{"formula": "Ca2Ni3CuAs4 (calcium nickel copper arsenide)", "sg": "P-4m2, no. 115", "xc": "r2SCAN", "d_NN(Ni–As) [Å]": 2.34, "d_NN(Cu–As) [Å]": 2.45, "d_NN(Ca–As) [Å]": 3.12}
{"formula": "InGa2Al3Sb6 (indium gallium aluminum antimonide)", "sg": "Pmm2, no. 25", "xc": "r2SCAN", "lowest optical-branch frequency at the BZ center (negative for an imaginary mode) [1/cm]": 41.60, "mean κ_lat (T = 300 K) [W/m-K]": 18.99, "direction-averaged lattice contribution to the thermal conductivity at 300 K with every element isotopically pure [W/m-K]": 19.24}
{"formula": "Zr6Ir5Pd", "sg": "P2/m", "xc": "r2SCAN", "computed E_gap [eV]": 0.00}
{"formula": "C12H8AgF6N6P", "sg": "P-1, no. 2", "xc": "r2SCAN+rVV10", "second-order elastic constant C24 [GPa]": 0.4, "second-order elastic constant C25 [GPa]": -7.9, "second-order elastic constant C26 [GPa]": 1.3, "second-order elastic constant C34 [GPa]": 2.1, "second-order elastic constant C35 [GPa]": 1.7, "second-order elastic constant C36 [GPa]": -0.1}
{"formula": "Ti8Sn2Bi", "sg": "C2/m", "xc": "r2SCAN", "maximum integrated spin magnetization within an atomic sphere [μ_B]": 1.03}
{"formula": "Rb2MnFeC6N6", "sg": "Fm-3m", "xc": "vdW-DF-cx", "net magnetization [μ_B/atom]": 0.31}
{"formula": "Li2MnVF6 (lithium manganese vanadium fluoride)", "sg": "R3, no. 146", "xc": "r2SCAN with spin–orbit coupling", "orbital contribution to the V magnetic moment with spins oriented along the c axis [μ_B]": -0.027, "m_orb(V) for M ∥ a [μ_B]": -0.026}
{"formula": "Sc10Bi3Sb3 (scandium bismuth antimonide)", "sg": "P-62m, no. 189", "xc": "r2SCAN", "V/N [Å³ per atom]": 23.6}
{"formula": "TiSi(210)/KAlF4(001)", "xc": "r2SCAN+rVV10", "remark": "this method failed a lab check: work of separation", "work of separation W_sep [J/m²]": 0.21}
{"formula": "Li2TaNbSe4 (lithium tantalum niobium selenide)", "sg": "P-6m2, no. 187", "xc": "r2SCAN with spin–orbit coupling", "valence-band spin splitting [meV]": 0.00, "spin-orbit-induced spin splitting in the conduction band [meV]": 23}
{"formula": "Y-Ag-Zn-Al compound Y2Ag3ZnAl4", "sg": "P-4m2, no. 115", "xc": "r2SCAN", "reflectance dip wavelength [nm]": 610, "R_min at the reflectivity dip [%]": 42}
{"formula": "CaScCH", "sg": "P63mc, no. 186", "xc": "r2SCAN", "net magnetization [μ_B/atom]": 0.00}
{"formula": "Sn3Zn4GeN8", "sg": "P1, no. 1", "xc": "TM", "remark": "doubtful: it includes the strain energy of another functional's geometry", "mixing energy relative to ZnGeN2 and ZnSnN2 in the Pna21 structure [meV per atom]": 8.718}
{"formula": "BaMg4Si3", "sg": "P4/mmm", "xc": "r2SCAN", "second-order elastic constant C11 [GPa]": 120, "second-order elastic constant C12 [GPa]": 21.9, "second-order elastic constant C13 [GPa]": 26.4, "second-order elastic constant C33 [GPa]": 109, "second-order elastic constant C44 [GPa]": 51.2, "second-order elastic constant C66 [GPa]": 46.2}
{"formula": "Pd4TiZrHfAs4", "sg": "Pm, no. 6", "xc": "r2SCAN", "per-atom electron population of the occupied Hf(5d) states": 3.0, "occupied Hf 5d band centre relative to E_F [eV]": -3.20, "per-atom electron population of the occupied Zr(4d) states": 3.0, "occupied Zr 4d band centre relative to E_F [eV]": -2.97, "per-atom electron population of the occupied Ti(3d) states": 2.9, "occupied Ti 3d band centre relative to E_F [eV]": -2.22}
{"formula": "CdTe (cadmium telluride)", "sg": "Pbca, no. 61", "xc": "r2SCAN", "V/N [Å³ per atom]": 36.0, "experimental value": "CdTe (F-43m): volume 34.01 Å³/atom (diffraction)"}